{"formula": "RbCoCl3 (hexagonal, CsNiCl3 type, P63/mmc, 10 atoms per cell, single crystal, single-crystal X-ray diffraction)", "source": "experimental", "conventional cell volume": "254.4 Å³, or 25.44 Å³ per atom"}
{"formula": "Dy4Mo4O11 (Pbam, 76 atoms per cell, 293 K, diffraction)", "source": "experimental", "conventional cell volume": "962.4 Å³, or 12.66 Å³ per atom"}
{"formula": "SiO2 (α-quartz, P3121, 9 atoms per cell)", "source": "experimental", "conventional cell volume": "112.7 Å³, or 12.53 Å³ per atom"}
{"formula": "MgLiP (C1, F-43m, 12 atoms per cell)", "source": "experimental", "conventional cell volume": "218.5 Å³, or 18.21 Å³ per atom"}
{"formula": "Er (P63/mmc, 2 atoms per cell, diffraction)", "source": "experimental", "conventional cell volume": "61.28 Å³, or 30.64 Å³ per atom"}
{"formula": "SmRu2Ge2 (CeAl2Ga2 type, I4/mmm, 10 atoms per cell)", "source": "experimental", "conventional cell volume": "178.8 Å³, or 17.88 Å³ per atom"}
{"formula": "V4Zn3P6O24 (P-1, 37 atoms per cell, diffraction)", "source": "experimental", "conventional cell volume": "405.3 Å³, or 10.95 Å³ per atom"}
{"formula": "CoFe2O4 (Fd-3m, Z = 8)", "source": "experimental", "conventional cell volume": "591 Å³, or 10.55 Å³ per atom"}
{"formula": "Mg3P2H44O30 (P-1, 79 atoms per cell, diffraction)", "source": "experimental", "conventional cell volume": "666.6 Å³, or 8.44 Å³ per atom"}
{"formula": "NaC3O6N4H5 (P21/c, 76 atoms per cell, 150 K, diffraction)", "source": "experimental", "conventional cell volume": "782.7 Å³, or 10.30 Å³ per atom"}
{"formula": "MoTe2 (2H, P63/mmc, 6 atoms per cell, slightly Te-deficient, MoTe2-x with x 0.01 to 0.1)", "source": "experimental", "conventional cell volume": "149.8 Å³, or 24.96 Å³ per atom"}
{"formula": "Sc3OsC4 (Immm, 16 atoms per cell, powder X-ray diffraction)", "source": "experimental", "conventional cell volume": "184.2 Å³, or 11.51 Å³ per atom"}